Calculated properties

## cubic dititanium carbide
r2SCAN meta-GGA results
direction-averaged coefficient of linear thermal expansion (CLTE) at 300 K: 4.6 10⁻⁶/K
average linear CTE (300–1000 K): 5.5 10⁻⁶/K
full-QHA average linear expansion coefficient α at 300 K: 4.7 10⁻⁶/K
electronic thermal expansion coefficient α_el: -0.1 10⁻⁶/K
average Gruneisen parameter at 300 K: 0.84
thermal pressure coefficient at 300 K: 2.0 MPa/K

## SnMg2SiN4 (I-42m)
r2SCAN meta-GGA results
direction-averaged coefficient of linear thermal expansion (CLTE) at 300 K: 4.1 10⁻⁶/K
average linear CTE (300–1000 K): 5.9 10⁻⁶/K
full-QHA average linear expansion coefficient α at 300 K: 4.1 10⁻⁶/K
average Gruneisen parameter at 300 K: 0.85
thermal pressure coefficient at 300 K: 1.9 MPa/K
zero-point lattice expansion ΔV/V: 0.81 % of volume

## C49 titanium disilicide
r2SCAN meta-GGA results
direction-averaged coefficient of linear thermal expansion (CLTE) at 300 K: 9.5 10⁻⁶/K
average linear CTE (300–1000 K): 10.7 10⁻⁶/K
full-QHA average linear expansion coefficient α at 300 K: 9.8 10⁻⁶/K
electronic thermal expansion coefficient α_el: 0.1 10⁻⁶/K
average Gruneisen parameter at 300 K: 1.45
thermal pressure coefficient at 300 K: 3.6 MPa/K
lab value: TiSi2 (Cmcm): linear thermal expansion coefficient = 10.9 10⁻⁶/K (film, 295 to 648 K, in situ substrate curvature on heating)

## BaTi2O5 (C2)
r2SCAN meta-GGA results
direction-averaged coefficient of linear thermal expansion (CLTE) at 300 K: 10.2 10⁻⁶/K
full-QHA average linear expansion coefficient α at 300 K: 11.0 10⁻⁶/K
average Gruneisen parameter at 300 K: 1.54
thermal pressure coefficient at 300 K: 3.9 MPa/K
zero-point lattice expansion ΔV/V: 0.67 % of volume
average atomic volume at 300 K: 12.93 A^3/atom
lab value: volume = 12.70 Å³/atom (293 K, diffraction)

## BeHg3Te4 (P-43m)
r²SCAN+rVV10 results
direction-averaged coefficient of linear thermal expansion (CLTE) at 300 K: 7.1 10⁻⁶/K
average linear CTE (300–1000 K): 7.6 10⁻⁶/K
full-QHA average linear expansion coefficient α at 300 K: 7.4 10⁻⁶/K
average Gruneisen parameter at 300 K: 0.78
thermal pressure coefficient at 300 K: 0.99 MPa/K
zero-point lattice expansion ΔV/V: 0.40 % of volume

## Co21Ge2B6 (Fm-3m)
r2SCAN meta-GGA results
direction-averaged coefficient of linear thermal expansion (CLTE) at 300 K: 12.3 10⁻⁶/K
average linear CTE (300–1000 K): 13.9 10⁻⁶/K
full-QHA average linear expansion coefficient α at 300 K: 13.2 10⁻⁶/K
electronic thermal expansion coefficient α_el: 0.3 10⁻⁶/K
average Gruneisen parameter at 300 K: 2.22
thermal pressure coefficient at 300 K: 8.3 MPa/K